Simulation summary

When ZnInAsSe [R3m] is calculated with r2SCAN+rVV10, the ΔE$_{hull}$ is 49 meV per atom, the E$_{coh}$ is 3.07 eV/atom and the mass per unit volume is 5.44 g/cm^3.

We ran r2SCAN+rVV10 on the calcium scandium telluride CaSc$_{2}$Te$_{4}$ [P2/m] and found that its net spin moment is 0.00 μB/atom.

We ran HSE06 on PbCd6O8 [Fm-3m] and found that its calculated energy band gap is 1.28 eV.

When Zn5Te4Se [P3m1] is calculated with G0W0@r2SCAN, with spin-orbit coupling where it matters, at 300 K, the G0W0 electron density-of-states effective mass is 0.23 m_0.

We ran r2SCAN with HSE06 band edges on substitutional Cd on the Ag site (Cd$_{Ag}$) in triclinic silver dimolybdate (Wyck. 2i, x/a = 0.23, y/b = 0.73, z/c = 0.54) (remark: further charges may be stable) and found that its ε(+1/0) − E$_{v}$ is 2.42 eV and its E$_{c}$ − ε(+1/0) is 0.66 eV.

We ran r2SCAN on intermetallic Nb$_{2}$Fe$_{3}$Cu [P6$_{3}$/mmc] and found that its reflectivity for light of wavelength 450 nm is 61 %, its reflectivity for light of wavelength 550 nm is 62 %, its reflectivity for light of wavelength 633 nm is 63 % and its reflectivity for light of wavelength 650 nm is 63 %.

We ran r2SCAN+rVV10 with HSE06 band edges on C2/c Pd5B2(100) on Pm-3m SrTiO3(110) (remark: this method failed a lab check: a barrier's change between two metals on one substrate) and found that its Schottky barrier Φ$_{n}$ is 0.15 eV and its Schottky barrier Φ$_{p}$ is 3.19 eV.

We ran HSE06 on Zn2SnSiAs2P2 [P1] and found that its E$_{f}$ is -0.29 eV/atom.

We ran r2SCAN on Zr6FeNi [Amm2] and found that its stiffness coefficient c$_{44}$ is 34.5 GPa, its stiffness coefficient c$_{55}$ is 28.0 GPa and its stiffness coefficient c$_{66}$ is 38.5 GPa.

We ran PBEsol on MgAu2SnSSe3 [Cm] and found that its E$_{f}$ is -0.36 eV/atom.

When β-Ga2O3 [C2/m] (+2% uniaxial strain along [010]) is calculated with WC, the calculated energy band gap is 1.92 eV. Measurements on unstrained Ga2O3 (C2/m) find a band gap of 4.8 eV.

We ran G0W0@r2SCAN (with r2SCAN's spin-orbit coupling added) on La2(CN2)3 [C2/c] and found that its calculated lowest direct energy gap at the G0W0 level including spin–orbit interaction is 5.18 eV and its calculated difference between the direct and fundamental band gaps (G0W0+SOC) is 0.14 eV.

When RhAl3 [Pm-3n] is calculated with PET-OMat-S (machine-learned potential), the softest optical mode frequency at q = 0 (negative if unstable) is 133.5 cm-1.

When N on O's site in orthorhombic Y2TiO5 [Pnma] (site 4c at 0.27 0.25 0.38) is calculated with r2SCAN with HSE06 band edges (remark: further charges may be stable), the number of singly occupied orbitals in the +3 charge state is 0.00, the number of singly occupied orbitals in the +2 charge state is 1, the number of singly occupied orbitals in the 0 charge state is 1 and the number of singly occupied orbitals in the -1 charge state is 0.00.

When intermetallic CaAg$_{3}$Al$_{2}$ [Cmmm] is calculated with r2SCAN, the stiffness coefficient c$_{44}$ is 35.4 GPa, the stiffness coefficient c$_{55}$ is 41.5 GPa and the stiffness coefficient c$_{66}$ is 35.1 GPa.

When ScMnGa [Imma] is calculated with r2SCAN, the shear modulus G is 62.0 GPa, the E is 149 GPa, the Poisson's ratio is 0.20, the mass per unit volume is 5.48 g/cm^3, the bulk modulus −V(∂P/∂V) is 82.7 GPa and the Ranganathan–Ostoja-Starzewski anisotropy index is 0.02.

We ran rVV10 on K3Cr2P3S12 [P21/c] (remark: it relaxed far from the starting structure) and found that its atomic volume is 25.6 Å^3/atom. Measurements on it find a volume of 26.15 Å³/atom (diffraction).

We ran r2SCAN+rVV10 with HSE06 band edges on the TlInSe$_{2}$(100) (I4/mcm)/YTaO$_{4}$(010) (P2/c) interface and found that its band offset VBM(TlInSe$_{2}$) − VBM(YTaO$_{4}$) is 3.10 eV.

We ran r2SCAN on Nb4SiC2S [P-6m2] and found that its real part of the dielectric function at 633 nm is -5.0 and its optical dielectric constant (imaginary part, 633 nm) is 19.

We ran r2SCAN on the palladium tin arsenide PdSn$_{5}$As$_{4}$ [I4/mmm] and found that its closest Pd–Sn contact distance is 2.73 angstrom and its closest Sn–As contact distance is 2.79 angstrom.

When intermetallic Y$_{3}$CoGa [C2/m] is calculated with r2SCAN, the bare plasma frequency ω$_{pl}$ is 1.88 eV, the RMS Fermi velocity is 2.42 ×10⁵ m/s, the ρ$_{0}$ × λ is 35.4 ×10⁻¹⁶ Ω m², the ω$_{p}$,min is 1.33 eV, the maximum plasma frequency is 2.49 eV and the resistivity–mean free path product along the best axis is 19.9 ×10⁻¹⁶ Ω m².

When the sodium platinum iodide Na$_{2}$PtI$_{6}$ [R-3] (+3% strain along [11-20], no Poisson relaxation) is calculated with r2SCAN+D3(BJ), the softest optical mode frequency at q = 0 (negative if unstable) is 32.57 cm-1.

We ran r2SCAN+rVV10 on C20H11Br2NO2 [P-1] and found that its atomic volume is 11.1 Å^3/atom.

We ran r2SCAN on ilmenite sodium antimonate [R-3] (remark: without LO-TO splitting) and found that its highest Γ-point phonon frequency is 661 cm-1.